First-principles data

When ScN (Fm-3m) is measured, the heat capacity is 37 J/(mol K). When ScN (cubic, Fm-3m) is measured, the standard entropy is 29.7 J/(mol K) (298 K). When ScN (face-centred cubic, Fm-3m) is measured, the linear thermal expansion coefficient is 8.4 10⁻⁶/K (293 to 1343 K).
Q: What does PBEsol give for layered hexagonal ScN?
A: The coefficient of linear expansion at room temperature averaged over the three principal axes is 5.442 ×10⁻⁶ K⁻¹, the overall Grueneisen parameter (T = 300 K) is 1.192, the C_p(300 K) is 37.30 J/(mol K) and the S_298.15 is 29.94 J/(mol K).

Experiment gives Au (Fm-3m) at ambient pressure a linear thermal expansion coefficient of 14.2 10⁻⁶/K (annealed) and a standard entropy of 47.4 J/(mol K) (298.15 K, evaluated compilation). Experiment gives Au (fcc, Fm-3m) at ambient pressure a Grüneisen parameter of 3.03 (298 K, from expansion, compressibility and heat capacity) and a heat capacity of 25.2 J/(mol K) (293 K).
Q: What does PET-OMAD-S (machine-learned potential) give for Au (12 GPa)?
A: The coefficient of linear expansion at room temperature averaged over the three principal axes is 10.82 ×10⁻⁶ K⁻¹, the overall Grueneisen parameter (T = 300 K) is 2.870, the C_p(300 K) is 25.02 J/(mol K) and the S_298.15 is 43.74 J/(mol K).

Q: What does PET-OMAD, anharmonic (SCPH), at 300 K (on a structure that the potential relaxed and DFT didn't) give for SrSn4Te5 (space group I4/mmm) (temperature: 300)?
A: The equilibrium volume at room temperature (SCPH, MLIP) is 32.80 Å^3/atom and the vibrational entropy at room temperature from SCPH with a machine-learning potential is 512 J/(mol K).

Q: What does a learned potential, harmonic, on a structure that the potential relaxed and DFT didn't give for cesium yttrium zinc selenide (CsYZnSe3) (space group Cmcm) (element: Cs)?
A: The edge ratio ν_high/ν_low of the lowest-lying vibrational band gap predicted by an ML potential (1 for a gapless spectrum) is 1, the ZPE (MLIP) is 23.8 meV/atom, the vibrational entropy at 298 K from a machine-learning potential is 245.4 J/(mol K), the average vibrational frequency of Cs from a machine-learning potential is 58 1/cm and the √⟨u²⟩ per Cartesian direction for Cs at T = 298 K (machine-learned force field) is 0.148 Å.

Task: estimate the PBEsol result for CdHgSSe (space group P3m1).
Answer: lowest zone-center optical phonon frequency (negative if imaginary) 27.09 1/cm, coefficient of linear expansion at room temperature averaged over the three principal axes 3.548 ×10⁻⁶ K⁻¹, linear thermal expansivity normal to the c-axis at room temperature 3.542 ×10⁻⁶ K⁻¹, CTE ∥ c at room temperature 3.560 ×10⁻⁶ K⁻¹, overall Grueneisen parameter (T = 300 K) 0.401 and C_p(300 K) 95.24 J/(mol K)

Q: What does PBEsol give for Zn4SO3 (space group P-43m)?
A: The coefficient of linear expansion at room temperature averaged over the three principal axes is 5.286 ×10⁻⁶ K⁻¹, the overall Grueneisen parameter (T = 300 K) is 0.750, the C_p(300 K) is 168.32 J/(mol K) and the S_298.15 is 197.12 J/(mol K).

Q: What does PET-OMAD-S (machine-learned potential) give for Zn4TeS3 (space group P-43m)?
A: The coefficient of linear expansion at room temperature averaged over the three principal axes is 6.298 ×10⁻⁶ K⁻¹, the overall Grueneisen parameter (T = 300 K) is 0.705, the C_p(300 K) is 184.88 J/(mol K) and the S_298.15 is 261.52 J/(mol K).

Q: What does PBEsol, quasi-harmonic to first order, at constant pressure, with the electrons' part, if any give for ScZr2C3 (space group P-3m1)?
A: The isobaric heat capacity C_p at room temperature (PBEsol) is 117.0 J/(mol K).